| crystal | space group | case | method | remark | result | experiment |
|---|---|---|---|---|---|---|
| SrLa2NiTe5 | Pnma, No. 62 | - | r²SCAN | - | magnetic moment 0.00 μB per atom | - |
| Magnéli phase Ti7O13 | - | - | r2SCAN+U | - | K/G 2.10; longitudinal elastic wave velocity (vl) 8.71 km s⁻¹; S-wave velocity VS 4.70 km s⁻¹; average speed of sound 5.24 km s⁻¹; Debye temperature 710 K; minimum lattice contribution to the thermal conductivity 2.1 W m-1 K-1 | - |
| Ba3CaBe4(CN2)2N4 | P4/nbm | site: Ba2 | PBEsol ΔSCF, scaled to measurement | - | predicted lowest Ce³⁺ 4f → 5d excitation energy 2.72 eV | - |
| MgCd3Te4 | Amm2, No. 38 | - | r2SCAN+rVV10 | - | elastic shear modulus 13 GPa; Young's modulus 36 GPa | - |
| UCr2 | Imma | - | LDA | - | E_form 0.23 eV atom⁻¹ | - |
| Rb3CuF5 | P4/mbm, No. 127 | - | r²SCAN | - | Cu local moment 0.73 Bohr magnetons | - |
| C2ZnN2 | I-42d, No. 122 | on the lattice of C2HgN2 | HSE06+D3 | - | me* 3.38 m0 | - |
| (010) InGa4Sb5 surface | Imm2, No. 44 | 10.9 Å film | BEEF-vdW | doubtful: it includes the strain energy of another functional's geometry | specific surface energy 0.48 J/m2 | - |
| Ni2Sc2O7 | Fd-3m, No. 227 | - | r2SCAN+U | - | Ni-projected mean phonon frequency 368 cm⁻¹; Sc-projected mean phonon frequency 240 cm⁻¹; O-projected mean phonon frequency 493 cm⁻¹ | - |
| Sc5Co2Cu | I4/mcm | - | r2SCAN + SOC | - | Cu orbital magnetic moment (spin quantization axis along c) -0.004 Bohr magnetons; Cu orbital moment for magnetization along the a axis -0.004 Bohr magnetons | - |
| Zn3Al | P4/mmm, No. 123 | - | r²SCAN | - | unscreened free-carrier plasma energy ħω_p 11.45 eV; minimum Drude plasma frequency over polarization directions 11.12 eV; ħω of the lowest plasmon 13.41 eV; −ε1/ε2 at 633 nm 2.3; absorptance averaged over the solar spectrum in the opaque limit 11 %; luminous transmittance of a 10 nm thick film 16 % | - |
| In2Al5As4Sb3 | R3m | - | N12 | - | C44 28.13 GPa; Voigt-Reuss-Hill Poisson ratio ν_VRH 0.271; hardness (Vickers, empirical estimate) 4.744 GPa; longitudinal sound velocity vl (polycrystalline) 4.657 km s⁻¹; aggregate shear-wave velocity VS 2.611 km s⁻¹; elastic Debye temperature θD 290.2 K | - |
| TiNiAg | I4mm, No. 107 | - | PBEsol | - | bulk modulus B0 157 GPa | - |
| RhAs3 | Im-3, No. 204 | - | r²SCAN | - | absorptance averaged over the solar spectrum in the opaque limit 54 %; luminous transmittance of a 10 nm thick film 20 %; average interband ε₂ between 800 and 2500 nm 3.8 | - |
| KTlTe2 | I4/mcm | - | r2SCAN+rVV10 | - | V/N 34.3 Å³ per atom | - |
| Mo3Fe8Ir | P3m1 | - | r²SCAN | - | V/N 12.8 Å³ per atom | - |
| BaZnSn2 | Cmcm | (001) surface, 7.1 Å film | HSE06 | doubtful | DOS near EF (about ±0.2 eV) 0.439 states/eV per atom | - |
| wurtzstannite Cu2ZnSnS4 | - | - | LDA | doubtful: the gap is so narrow that the bands may be crossed or inverted | theoretical Eg^dir 0.109 eV | - |
| HfO2 | P42/nmc, No. 137 | - | HISS | - | V/N 10.9 Å³ per atom | HfO2 (P21/c): volume 11.53 Å³/atom (diffraction) |
| Sr2Al7Si | P-4m2 | - | r²SCAN | - | elastic stiffness constant C11 89.4 GPa; elastic stiffness constant C12 43.6 GPa; elastic stiffness constant C13 33.3 GPa; elastic stiffness constant C33 130 GPa; elastic stiffness constant C44 36.0 GPa; elastic stiffness constant C66 28.1 GPa | - |
| MgY2Rh2 | Immm, No. 71 | - | r²SCAN | - | min. optical phonon freq. at Γ (imag. as negative) 101.3 cm⁻¹ | - |
| Ge3Pb5 | R3m, No. 160 | - | r²SCAN | - | V/N 34.3 Å³ per atom | - |
| DyCrO4 | I4122, No. 98 | - | r2SCAN+U | - | bulk modulus B0 144 GPa | - |
| YO(NO3) | Pcca, No. 54 | - | r2SCAN+rVV10 | - | E above hull 0.0 meV per atom; cohesive energy of the solid 5.32 eV atom⁻¹; ρ 4.06 g/cc | - |
| orthorhombic Pd7Se4(100) deposited on tetragonal Cu2CdSnS4(103) | - | - | r2SCAN+rVV10 with HSE06 band edges | this method failed a lab check: a barrier's change between two metals on one substrate | electron Schottky barrier 0.42 eV; hole Schottky barrier 0.65 eV | - |
| C16H10N2OS | P-1 | - | r2SCAN+rVV10 | - | elastic stiffness constant C45 -3.6 GPa; elastic stiffness constant C46 -0.1 GPa; elastic stiffness constant C56 -0.2 GPa | - |
| MgVSi2O6 | C2/c | - | r2SCAN+U | - | nearest-neighbour bond length d(Si–O) 1.59 angstrom; nearest-neighbour bond length d(Mg–O) 2.02 angstrom; nearest-neighbour bond length d(V–O) 2.09 angstrom | - |
| ZnInPS | R3m, No. 160 | point defect S_P, in the growth that favours it most | r2SCAN with HSE06 band edges | - | defect formation energy of the +1 charge state for EF at the valence band edge -0.91 eV; defect formation energy of the 0 charge state for EF at the valence band edge 0.76 eV; defect formation energy of the -1 charge state for EF at the valence band edge 2.99 eV | - |
| BaZn11 | I41/amd, No. 141 | - | r²SCAN | - | E_form -0.19 eV atom⁻¹ | - |
| SrSiF | R-3m, No. 166 | at 600 K | r²SCAN | - | κph 3.9 W m-1 K-1; lattice thermal conductivity without isotope scattering 3.9 W m-1 K-1; lattice thermal conductivity at a grain size of 100 nm 2.8 W m-1 K-1; thermal diffusivity of the lattice 2.0 mm²/s; volumetric heat capacity at constant volume 1.95 MJ/(m³ K); heat-capacity-weighted anharmonic phonon linewidth as a percentage of frequency 3.3 | - |
| L12 Mn3Sb | Pm-3m | - | r²SCAN | - | density of states at the Fermi energy 0.75 per eV per atom | - |
| SrCaMgAsP | Cmc21, No. 36 | at 300 K | r2SCAN+rVV10 | - | κph 3.4 W m-1 K-1; lattice thermal conductivity without isotope scattering 3.4 W m-1 K-1; lattice thermal conductivity at a grain size of 100 nm 2.3 W m-1 K-1; thermal diffusivity of the lattice 2.3 mm²/s; volumetric heat capacity at constant volume 1.50 MJ/(m³ K); heat-capacity-weighted anharmonic phonon linewidth as a percentage of frequency 1.4 | - |